Task: estimate the DFT (r2SCAN) result for Sc2Pd2Zn (Immm).
Answer: shear modulus 35.3 GPa, Young's modulus 96.0 GPa, Poisson ratio 0.36, density 6.80 g/cm³, hydrostatic bulk modulus 113 GPa and universal anisotropy index 1.2

Task: estimate the DFT (r2SCAN) result for NbP (niobium monophosphide) (I41md).
Answer: shear modulus 117 GPa, Young's modulus 292 GPa, Poisson ratio 0.25, density 6.44 g/cm³, hydrostatic bulk modulus 194 GPa and universal anisotropy index 0.34
In the lab, it shows a density of 6.5 g/cm³ (tetragonal, 298 K) and a bulk modulus of 207 GPa (synchrotron XRD in a diamond anvil cell).